{"formula": "MgO", "sg": "F-43m", "xc": "HSE06 hybrid DFT", "remark": "without LO-TO splitting", "highest-frequency Γ mode without LO–TO splitting [cm-1]": 504, "experiment": "MgO (rocksalt, Fm-3m): highest zone-centre phonon 396.5 cm⁻¹ (single crystal, 295 K, infrared reflectance)"}
{"formula": "barium strontium titanium oxide Ba₂SrTi₂O₇", "sg": "I4/mmm", "case": "conduction electrons", "xc": "r2SCAN+SOC", "thermopower S with 1e+18 carriers/cm³ at 900 K [uV/K]": -650, "thermopower S with 1e+19 carriers/cm³ at 900 K [uV/K]": -452, "thermopower S with 1e+20 carriers/cm³ at 900 K [uV/K]": -256, "thermopower S with 1e+21 carriers/cm³ at 900 K [uV/K]": -82}
{"formula": "yttrium bismuth antimonide Y₄Bi₂Sb", "sg": "I-42d", "xc": "r2SCAN+rVV10", "B0 [GPa]": 65}
{"formula": "Ti5Ta2Rh", "sg": "Fmm2", "xc": "r2SCAN meta-GGA", "imaginary part of the interband dielectric function at 0.5 eV": 92, "imaginary part of the interband dielectric function at 0.75 eV": 73, "imaginary part of the interband dielectric function at 1 eV": 51, "imaginary part of the interband dielectric function at 1.25 eV": 40, "imaginary part of the interband dielectric function at 1.5 eV": 30, "imaginary part of the interband dielectric function at 2 eV": 24}